DFT results

Formula	Space group	System	Functional	Calculated minimum direct band gap [eV]	expt.
tetradymite-type Sb2SeTe2	R-3m	+4.5% shear strain between [1-100] and [0001]	evGW0@r²SCAN	0.302	unstrained Sb2SeTe2 (R-3m): band gap 0.34 eV (296 K, optical transmission)